DFT results

We ran PBEsol+DMFT at 600 K with a fixed double counting, paramagnetic on MnSb in No. 216 (double counting: fixed, kelvin: 600) and found that its calculated paramagnetic-phase band gap from dynamical mean-field theory is 0.0 eV, its largest long-lived local moment of the paramagnet along a single axis from dynamical mean-field theory is 3.80 Bohr magnetons and its largest equal-time local moment ⟨m_z²⟩^(1/2) from dynamical mean-field theory (DMFT) is 3.89 Bohr magnetons.

When V5CrGa3N3 in P31m (double counting: following, bands: r2scan, kelvin: 600) is calculated with r²SCAN+DMFT at 600 K, paramagnetic, the calculated paramagnetic-phase band gap from dynamical mean-field theory is 0.0 eV, the long-time local moment from DMFT is 1.51 Bohr magnetons and the instantaneous local moment (DFT+DMFT) is 2.45 Bohr magnetons.

When Zr₂IrAl₃ in No. 166 (double counting: fixed, bands: r2scan, kelvin: 600) is calculated with r²SCAN+DMFT at 600 K with a fixed double counting, paramagnetic, the calculated paramagnetic-phase band gap from dynamical mean-field theory is 0.0 eV, the DMFT mass renormalization is 1.01, the coefficient of the T-linear electronic heat capacity per formula unit in DMFT is 7.6 mJ/(mol K²), the long-time local moment from DMFT is 0.03 Bohr magnetons and the instantaneous local moment (DFT+DMFT) is 1.258 Bohr magnetons.

When B20 MnGe (u: 6.4, double counting: fixed, bands: r2scan, kelvin: 600) is calculated with r²SCAN+DMFT at 600 K with U = 6.4 eV and a fixed double counting, paramagnetic, the calculated paramagnetic-phase band gap from dynamical mean-field theory is 0.0 eV, the largest long-lived local moment of the paramagnet along a single axis from dynamical mean-field theory is 1.91 Bohr magnetons and the largest equal-time local moment ⟨m_z²⟩^(1/2) from dynamical mean-field theory (DMFT) is 2.66 Bohr magnetons. In experiments on MnGe (P213), the band gap is 0 eV (a metal, no gap).

When Sc₂V₂SnGe in No. 107 (double counting: fixed, bands: r2scan, kelvin: 600) is calculated with r²SCAN+DMFT at 600 K with a fixed double counting, paramagnetic, the calculated paramagnetic-phase band gap from dynamical mean-field theory is 0.0 eV, the DMFT mass renormalization is 1.50, the coefficient of the T-linear electronic heat capacity per formula unit in DMFT is 22.6 mJ/(mol K²), the largest long-lived local moment of the paramagnet along a single axis from dynamical mean-field theory is 0.70 Bohr magnetons and the largest equal-time local moment ⟨m_z²⟩^(1/2) from dynamical mean-field theory (DMFT) is 2.02 Bohr magnetons.

We ran PBEsol+DMFT at 600 K with a fixed double counting, paramagnetic on MnBe in No. 221 and found that its calculated paramagnetic-phase band gap from dynamical mean-field theory is 0.0 eV, its largest equal-time local moment ⟨m_z²⟩^(1/2) from dynamical mean-field theory (DMFT) is 2.75 Bohr magnetons and its largest long-lived local moment of the paramagnet along a single axis from dynamical mean-field theory is 2.25 Bohr magnetons.

When Bi₂Ru₂O₇ in No. 227 (double counting: following, bands: pbesol, kelvin: 600) is calculated with PBEsol+DMFT at 600 K with no U on the anions, paramagnetic, the calculated paramagnetic-phase band gap from dynamical mean-field theory is 0.0 eV, the largest long-lived local moment of the paramagnet along a single axis from dynamical mean-field theory is 0.22 Bohr magnetons and the largest equal-time local moment ⟨m_z²⟩^(1/2) from dynamical mean-field theory (DMFT) is 1.56 Bohr magnetons.

We ran r²SCAN+DMFT at 600 K, paramagnetic on SrMnN₂ in No. 122 (double counting: following, bands: r2scan, kelvin: 600) and found that its calculated paramagnetic-phase band gap from dynamical mean-field theory is 0.0 eV, its long-time local moment from DMFT is 1.78 Bohr magnetons and its instantaneous local moment (DFT+DMFT) is 2.51 Bohr magnetons.

When Ti₅Fe₂C₅Sb in No. 123 (double counting: fixed, bands: r2scan, kelvin: 600) is calculated with r²SCAN+DMFT at 600 K with a fixed double counting, paramagnetic, the calculated paramagnetic-phase band gap from dynamical mean-field theory is 0.0 eV, the DMFT mass renormalization is 1.47, the coefficient of the T-linear electronic heat capacity per formula unit in DMFT is 15.0 mJ/(mol K²), the largest long-lived local moment of the paramagnet along a single axis from dynamical mean-field theory is 0.47 Bohr magnetons and the largest equal-time local moment ⟨m_z²⟩^(1/2) from dynamical mean-field theory (DMFT) is 1.75 Bohr magnetons.

When MnPd₂ in No. 62 (double counting: fixed, kelvin: 600) is calculated with r²SCAN+DMFT at 600 K with a fixed double counting, paramagnetic, the calculated paramagnetic-phase band gap from dynamical mean-field theory is 0.0 eV, the largest long-lived local moment of the paramagnet along a single axis from dynamical mean-field theory is 4.09 Bohr magnetons and the largest equal-time local moment ⟨m_z²⟩^(1/2) from dynamical mean-field theory (DMFT) is 4.17 Bohr magnetons.

We ran PBEsol+DMFT at 600 K with a fixed double counting, paramagnetic on Mn7F16 in R-3 (double counting: fixed, bands: pbesol, kelvin: 600) and found that its calculated paramagnetic-phase band gap from dynamical mean-field theory is 2.39 eV, its largest long-lived local moment of the paramagnet along a single axis from dynamical mean-field theory is 4.90 Bohr magnetons and its largest equal-time local moment ⟨m_z²⟩^(1/2) from dynamical mean-field theory (DMFT) is 4.91 Bohr magnetons.

When Ti3NbIn2N2 in P3m1 (double counting: fixed, bands: pbesol, kelvin: 600) is calculated with PBEsol+DMFT at 600 K with a fixed double counting, paramagnetic, the calculated paramagnetic-phase band gap from dynamical mean-field theory is 0.0 eV, the DMFT mass renormalization is 1.18, the coefficient of the T-linear electronic heat capacity per formula unit in DMFT is 13.1 mJ/(mol K²), the largest long-lived local moment of the paramagnet along a single axis from dynamical mean-field theory is 0.13 Bohr magnetons and the largest equal-time local moment ⟨m_z²⟩^(1/2) from dynamical mean-field theory (DMFT) is 1.69 Bohr magnetons.

We ran r²SCAN+DMFT at 600 K with a fixed double counting, paramagnetic on Co₆Pd₂C in No. 123 (double counting: fixed, bands: r2scan, kelvin: 600) and found that its calculated paramagnetic-phase band gap from dynamical mean-field theory is 0.0 eV, its largest long-lived local moment of the paramagnet along a single axis from dynamical mean-field theory is 1.45 Bohr magnetons and its largest equal-time local moment ⟨m_z²⟩^(1/2) from dynamical mean-field theory (DMFT) is 1.81 Bohr magnetons.

We ran PBEsol+DMFT at 600 K, paramagnetic on Fe₃CrO₆ in No. 206 (double counting: following, kelvin: 600) and found that its calculated paramagnetic-phase band gap from dynamical mean-field theory is 2.3 eV, its largest long-lived local moment of the paramagnet along a single axis from dynamical mean-field theory is 4.73 Bohr magnetons and its largest equal-time local moment ⟨m_z²⟩^(1/2) from dynamical mean-field theory (DMFT) is 4.75 Bohr magnetons.

We ran PBEsol+DMFT at 600 K with a fixed double counting, paramagnetic on Sr₂CoRh in No. 160 (double counting: fixed, bands: pbesol, kelvin: 600) and found that its calculated paramagnetic-phase band gap from dynamical mean-field theory is 0.0 eV, its DMFT mass renormalization is 2.20, its coefficient of the T-linear electronic heat capacity per formula unit in DMFT is 40.6 mJ/(mol K²), its largest long-lived local moment of the paramagnet along a single axis from dynamical mean-field theory is 1.05 Bohr magnetons and its largest equal-time local moment ⟨m_z²⟩^(1/2) from dynamical mean-field theory (DMFT) is 1.63 Bohr magnetons.

When Cr₃B₄ in No. 71 is calculated with r²SCAN+DMFT at 600 K with a fixed double counting, paramagnetic, the calculated paramagnetic-phase band gap from dynamical mean-field theory is 0.0 eV, the DMFT mass renormalization is 1.44, the coefficient of the T-linear electronic heat capacity per formula unit in DMFT is 18.9 mJ/(mol K²), the largest equal-time local moment ⟨m_z²⟩^(1/2) from dynamical mean-field theory (DMFT) is 1.96 Bohr magnetons and the largest long-lived local moment of the paramagnet along a single axis from dynamical mean-field theory is 0.46 Bohr magnetons. Experiment gives Cr3B4 (Immm) a band gap of 0 eV (metallic, no gap).

We ran PBEsol+DMFT at 600 K with a fixed double counting, paramagnetic on VW in No. 221 (double counting: fixed, kelvin: 600) and found that its calculated paramagnetic-phase band gap from dynamical mean-field theory is 0.0 eV, its DMFT mass renormalization is 1.11, its coefficient of the T-linear electronic heat capacity per formula unit in DMFT is 4.6 mJ/(mol K²), its largest long-lived local moment of the paramagnet along a single axis from dynamical mean-field theory is 0.10 Bohr magnetons and its largest equal-time local moment ⟨m_z²⟩^(1/2) from dynamical mean-field theory (DMFT) is 1.78 Bohr magnetons.

When Co₂TaO₆ in No. 162 (double counting: following, bands: pbesol, kelvin: 600) is calculated with PBEsol+DMFT at 600 K, paramagnetic, the calculated paramagnetic-phase band gap from dynamical mean-field theory is 0.0 eV, the DMFT mass renormalization is 1.65, the coefficient of the T-linear electronic heat capacity per formula unit in DMFT is 48.3 mJ/(mol K²), the largest long-lived local moment of the paramagnet along a single axis from dynamical mean-field theory is 0.45 Bohr magnetons and the largest equal-time local moment ⟨m_z²⟩^(1/2) from dynamical mean-field theory (DMFT) is 1.30 Bohr magnetons.

When Ba2Ni3N2 in Aea2 is calculated with PBEsol+DMFT at 600 K with a fixed double counting, paramagnetic, the calculated paramagnetic-phase band gap from dynamical mean-field theory is 0.0 eV, the DMFT mass renormalization is 1.62, the coefficient of the T-linear electronic heat capacity per formula unit in DMFT is 24.3 mJ/(mol K²), the largest equal-time local moment ⟨m_z²⟩^(1/2) from dynamical mean-field theory (DMFT) is 1.07 Bohr magnetons and the largest long-lived local moment of the paramagnet along a single axis from dynamical mean-field theory is 0.21 Bohr magnetons.

When FeNi₄Sn₄ in No. 194 (double counting: fixed, bands: pbesol, kelvin: 600) is calculated with PBEsol+DMFT at 600 K with a fixed double counting, paramagnetic, the calculated paramagnetic-phase band gap from dynamical mean-field theory is 0.0 eV, the DMFT mass renormalization is 1.46, the coefficient of the T-linear electronic heat capacity per formula unit in DMFT is 14.4 mJ/(mol K²), the largest long-lived local moment of the paramagnet along a single axis from dynamical mean-field theory is 0.53 Bohr magnetons and the largest equal-time local moment ⟨m_z²⟩^(1/2) from dynamical mean-field theory (DMFT) is 1.85 Bohr magnetons.

When Pd₉Pb in No. 65 (u: 4.5, double counting: fixed, bands: pbesol, kelvin: 600) is calculated with PBEsol+DMFT at 600 K with U = 4.5 eV and a fixed double counting, paramagnetic, the calculated paramagnetic-phase band gap from dynamical mean-field theory is 0.0 eV, the DMFT mass renormalization is 1.20, the coefficient of the T-linear electronic heat capacity per formula unit in DMFT is 33.9 mJ/(mol K²), the largest long-lived local moment of the paramagnet along a single axis from dynamical mean-field theory is 0.10 Bohr magnetons and the largest equal-time local moment ⟨m_z²⟩^(1/2) from dynamical mean-field theory (DMFT) is 0.73 Bohr magnetons.